First-principles data

* MoB₃ in R3̄m, rhombohedral, biaxially strained by +2.4% in the (0001) plane: CHGNet 0.3.0 (machine-learned potential) cell volume per atom 9.4 A^3/atom
* Ca₂CuO₃ in Immm, orthorhombic: RPBE cell volume per atom 13.3 A^3/atom [measured: volume 12.56 Å³/atom (diffraction)]
* CuTaSe₂ in P6₃mc, hexagonal: r²SCAN cell volume per atom 18.6 A^3/atom
* LaPt₂Al₂ in I4/mmm, tetragonal: r²SCAN cell volume per atom 19.7 A^3/atom
* Pb2Cd3(SeO3)4I2 in P2/c: r²SCAN cell volume per atom 19.5 A^3/atom
* W2Mn5AlB2 in P4/mbm: r²SCAN cell volume per atom 11.2 A^3/atom
* SrCa4Si2 in Pnma: r²SCAN cell volume per atom 31.4 A^3/atom
* BaPdO₃ in R3̄, rhombohedral: PET-OMat-S (machine-learned potential) cell volume per atom 15.9 A^3/atom
* Al(NO₃)₂F in Pmn2₁, orthorhombic: r²SCAN+rVV10 cell volume per atom 12.2 A^3/atom
* MgHg₂S₃ in Cc, monoclinic: PBEsol cell volume per atom 24.3 A^3/atom
* Hg₂Al₂Te₅ in C2, monoclinic: r²SCAN+rVV10 cell volume per atom 32.5 A^3/atom
* K₂CaTiSe₄ in P1, triclinic: r²SCAN cell volume per atom 27.2 A^3/atom
* NiCu₃ in P6₃/mmc, hexagonal: r²SCAN cell volume per atom 11.2 A^3/atom
* SbSe₂ in C2/m, monoclinic, biaxially strained by -2% in the (001) plane: PET-OMAD-S+D3(BJ) (machine-learned potential) cell volume per atom 23.9 A^3/atom
* Ag₂GeTe₂S in Cmc2₁, orthorhombic: r²SCAN+rVV10 cell volume per atom 27.4 A^3/atom
* ordered Cs₂AgP₀.₅As₀.₅ in Amm2, orthorhombic, biaxially strained by +1.6% in the (100) plane: r²SCAN cell volume per atom 36.7 A^3/atom
* InAlS₃ in Cmc2₁, orthorhombic: HSE06+D3(BJ) cell volume per atom 21.4 A^3/atom
* NbCo₃Al₂ in P4/mmm, tetragonal, under 5 GPa: PBEsol cell volume per atom 11.8 A^3/atom
* Np₂OCl₈ in Immm, orthorhombic: r²SCAN+rVV10 cell volume per atom 31.6 A^3/atom
* Ag4Au4Al in Cm, -1% biaxial strain in the (001) plane: PBEsol cell volume per atom 16.5 A^3/atom
* HfAuCuIn in F4̄3m, cubic: r²SCAN cell volume per atom 17.7 A^3/atom
* Co₃ZnB₂ in C2/m, monoclinic: r²SCAN cell volume per atom 9.1 A^3/atom
* Mg3B4O in P3m1: r²SCAN cell volume per atom 10.1 A^3/atom
* Ni₆PtGe₄ in P3m1, trigonal: PBEsol cell volume per atom 12.9 A^3/atom
* In₂B₂NAs₃ in Amm2, orthorhombic, under 6 GPa: HSE06 cell volume per atom 16.2 A^3/atom
* Mn₂RuAuSb₂ in P4̄m2, tetragonal, ε_[110] = +1%, uniaxial: PBEsol cell volume per atom 19.3 A^3/atom
* Ag₁₅CuNbP₁₅N₃₂ in I4̄, tetragonal: r²SCANh cell volume per atom 11.1 A^3/atom
* LiAlB₄C₄ in Cmce, orthorhombic: r²SCAN cell volume per atom 8.7 A^3/atom
* Ca₃LaCr₂Ti₂O₁₂ in P1, triclinic: HSE06 cell volume per atom 11.1 A^3/atom
* In3Al2P3As2 in Imm2, -1% biaxial strain in the (001) plane: PET-MAD-S 1.6 (machine-learned potential) cell volume per atom 24.3 A^3/atom
* stannite Cu₂CdSnTe₄: HSE06+D3 cell volume per atom 28.8 A^3/atom
* ZrIrCuAl in P4₂/mmc, tetragonal: PET-OMat-S (machine-learned potential) cell volume per atom 15.9 A^3/atom